Q: What does r2SCAN+rVV10 give for Tl2SiSe3 in P-1?
A: The RMS atomic displacement (Tl, a axis, 298 K) is 0.219 Å, the b-axis RMS displacement of Tl at 298 K is 0.211 Å, the rms displacement of Tl along c at 298 K is 0.186 Å, the RMS atomic displacement (Si, a axis, 298 K) is 0.153 Å, the b-axis RMS displacement of Si at 298 K is 0.134 Å and the rms displacement of Si along c at 298 K is 0.130 Å.

Task: estimate the DD-RSH-CAM result for interstitial Li in KH in Fm-3m.
Answer: donor level (+/0) above Ev 6.32 eV and donor level (+/0) below Ec 0.14 eV

Task: estimate the r2SCAN+rVV10 result for K₂Cu(C₂O₄)₂·4H₂O in P2₁/c, monoclinic.
Answer: bulk modulus K 26 GPa

Task: estimate the r2SCAN+rVV10 result for rhombohedral InSe(0001)/trigonal HfS₂(0001).
Answer: ideal work of separation 0.22 J/m^2, shortest distance across the interface 3.50 Å and interface dipole (ID) -0.01 eV

Q: What does DFT (PBEsol) give for AlCu₂Ni₂ in I4/mmm, tetragonal (+1% biaxial strain parallel to (001))?
A: The lowest q = 0 optical phonon frequency ν_opt (minus sign if imaginary) is 164.9 1/cm.

Q: What does r2SCAN+rVV10 with dielectric-dependent hybrid r2SCAN band edges give for I-42d ZnSnP2(100) on I-42d ZnSiAs2(100), fit 3 (remark: not checked against measurements)?
A: The valence band step from the substrate to the film is -0.18 eV and the conduction band step from the substrate to the film is -0.18 eV.

Q: What does MS0 give for L12 CrPd3 in Pm-3m (-1% uniaxial strain along [001])?
A: The volume is 14.3 Å³ per atom.

Q: What does DFT (r2SCAN) give for Au₃Ag₄ in C2/m, monoclinic?
A: The average Bader charge of Ag is 0.15 e and the average Bader charge of Au is -0.19 e.

Task: estimate the r2SCAN+rVV10 result for In₃SbTe₂ in Immm, orthorhombic.
Answer: bulk modulus K 53 GPa

Q: What does r2SCAN with HSE06 band edges give for a N substitutional on S (NS) in Hg₂AgBS₄ in Pmn2₁, orthorhombic (Wyckoff 2a (0, 0.08, 0.61), at the chemical potential limit that most favors the defect)?
A: The defect formation energy at the valence band maximum (q = -1) is 4.52 eV.

Q: What does DFT (r2SCAN) give for a configurationally random alloy of Ti₃Al₀.₅Si₀.₅C₂ in P6₃/mmc, hexagonal?
A: The alloy formation energy relative to the end members is -0.8 meV atom⁻¹, the symmetric Margules parameter W is -0.018 eV per shared site, the ρ_calc is 4.39 g/cm^3 and the excess volume relative to Vegard's law is -0.2 %.

Q: What does PET-OMat-S (machine-learned potential) give for Rh7Cd in Fm-3m?
A: The shear modulus (VRH average) is 110.1 GPa, the Young's modulus (Voigt–Reuss–Hill average) is 281.0 GPa, the elastic stiffness coefficient c11 is 308.2 GPa, the elastic stiffness coefficient c12 is 159.8 GPa, the elastic stiffness coefficient c44 is 143.4 GPa and the Voigt-Reuss-Hill Poisson ratio ν_VRH is 0.276.

Q: What does DFT (r2SCAN) give for GaIn₃Ag in Cmce, orthorhombic?
A: The N(EF) is 0.38 per eV per atom.

Task: estimate the DFT (r2SCAN) result for Zn₂Pt₉Nb in P4/mmm, tetragonal.
Answer: lightness in the CIE L*a*b* color space 85, colour parameter a* -2, CIELAB b* 2 and C*ab 3

Measurements on Al8Mn4Sc (I4/mmm) find a volume of 14.99 Å³/atom (diffraction).
Task: estimate the DFT (r2SCAN) result for Al₈Mn₄Sc in I4/mmm, tetragonal.
Answer: volume 14.9 Å³ per atom

Task: estimate the DFT (r2SCAN) result for Sr2Zn3In in Cm (remark: metallic, and in good metals electrons carry most of the heat).
Answer: K/μ 1.64, longitudinal wave velocity 3.58 km/s, shear-wave speed cs 2.07 km/s, Debye-averaged speed of sound 2.30 km/s, Debye temperature θD 234 K and minimum lattice contribution to the thermal conductivity 0.50 W/(m·K)

Task: estimate the r2SCAN+SOC result for α-Nb₂C in Pnma, orthorhombic (remark: The undoped crystal's own electrons and holes change the coefficient by 10 μV/K or more up to 10²¹ per cm³ at 300 K, up to 10²¹ at 600 K and up to 10²¹ at 900 K, and the second set's often at heavier doping and lower temperature too. Those values, of which some even have their sign reversed, hang on the overlap, and on giving electrons and holes the same relaxation time. r2SCAN can close a real gap).
Answer: undoped electrical conductivity over relaxation time along the c axis at 300 K 120 ×10¹⁸ per Ω m s, undoped electrical conductivity over relaxation time along the c axis at 600 K 130 ×10¹⁸ per Ω m s and undoped electrical conductivity over relaxation time along the c axis at 900 K 140 ×10¹⁸ per Ω m s

Q: What does DFT (PBEsol) give for NiCuBa₂O₄ in C2/m, monoclinic (-3% biaxial strain parallel to (001)) (remark: without LO-TO splitting)?
A: The maximum zone-center phonon frequency (no LO-TO splitting) is 579 1/cm.

Q: What does DFT (r2SCAN) give for ZnLiAsO₄ in R3, rhombohedral?
A: The n-type DOS effective mass is 0.46 m_0, the conduction band effective density of states Nc at 300 K is 7.7e+18 cm^-3, the energy separation between the two lowest conduction bands is 1.94 eV, the effective mass (holes) is 9.2 m_0, the hole DOS effective mass is 6.8 m_0 and the valence-band effective DOS at 300 K is 4.5e+20 cm^-3.

Q: What does DFT (r2SCAN) give for FeMg₂Na₂H₈ in Pbam, orthorhombic (temp. 300 K)?
A: The median group velocity vg of the heat carriers is 3.6 km/s.

Q: What does DFT (r2SCAN) give for V₂CuTe₂O₁₀ in P1̄, triclinic?
A: The volume is 11.9 Å³ per atom.

Q: What does r2SCAN+U give for MoVSr₄O₈ in C2/m, monoclinic?
A: The valence-band separation Ev1 − Ev2 within the VBM spin channel is 0.00 eV.

Task: estimate the DFT (r2SCAN) result for quaternary Heusler AlCoFeV.
Answer: minimum iron–aluminum bond distance d_min 2.48 Å, minimum vanadium–cobalt bond distance d_min 2.48 Å and minimum vanadium–iron bond distance d_min 2.48 Å

Task: estimate the DFT (r2SCAN) result for IrCoHfMg in F4̄3m, cubic.
Answer: lightness in the CIE L*a*b* color space 76, colour parameter a* -5, CIELAB b* 7 and C*ab 9